Simulation summary

NiAs-type BaO in P6_3/mmc, No. 194
functional: r2SCAN+SOC
spin splitting of the valence band: 0.00 meV
coefficient α of the SOC-induced valence-band spin splitting: 0.00 eV Å
CB spin splitting: 0.00 meV
conduction-band spin-splitting coefficient α: 0.00 eV Å

Ca4Mg4Fe3H22 in P-43m, No. 215
functional: r²SCAN
first moment of the normalized calcium partial phonon density of states: 190 cm^-1
first moment of the normalized magnesium partial phonon density of states: 241 cm^-1
first moment of the normalized iron partial phonon density of states: 260 cm^-1
first moment of the normalized hydrogen partial phonon density of states: 1101 cm^-1

CuIn2 in I41/acd, neutral Cu-on-In antisite (10-fold site), 24-atom cell
functional: HSE
density of states within about 0.4 eV of the Fermi energy: 0.268 states/eV per atom

Cu2AsPO7 in Cm
functional: r2SCAN+U
atomic volume: 11.5 Å³/atom

MgTi4N5 in I4/m, No. 87
functional: r²SCAN
negative of the reaction energy with solid Cu: 0.00 eV per Cu atom
first-step copper uptake by weight of starting material: 0.0 %

WFe2Pt9 in P4/mmm
functional: r²SCAN
principal component of the electric field gradient at the tungsten site: 2.92 ×10²¹ V/m²
principal component of the electric field gradient at the iron site: 3.52 ×10²¹ V/m²
EFG asymmetry (Fe): 0.06

PdS in P4_2/mmc, No. 131
functional: r²SCAN
Pd 4d partial density of states at the Fermi level per eV per Pd atom: 0.084
S 3p partial density of states at the Fermi level per eV per S atom: 0.028

BaSn2O3 in Imma
functional: r²SCAN
O 2p orbital occupancy per atom: 5.1
barycentre of the filled part of the O 2p band referenced to the valence band edge Ev: -3.60 eV

LiGaS2 in I-42d, No. 122
functional: rev-vdW-DF2
theoretical energy band gap: 2.75 eV
experiment: LiGaS2 (orthorhombic Pna21): band gap = 4.15 eV (single crystal, optical absorption)

SmPdSn in Pnma, No. 62
functional: r²SCAN
minimum Pd–Sn interatomic distance: 2.70 Å
minimum Sm–Pd interatomic distance: 3.14 Å

EuRu2P2 in I4/mmm, No. 139
functional: r²SCAN
magnetization: 0.92 T
spin polarisation P(EF): 34 %

Li2PbGeO4 in I-42m, No. 121
functional: HSE
theoretical smallest direct band-gap energy Eg,dir: 4.35 eV